First-principles data

As measured, unstrained ZnP2 (P21/c) has a static permittivity of 10.1 (along b). With DFT (PBEsol), we obtain for α-ZnP2 (space group P4_32_12) (+3% biaxial strain in the (001) plane) (remark: doubtful) a static k value of 11.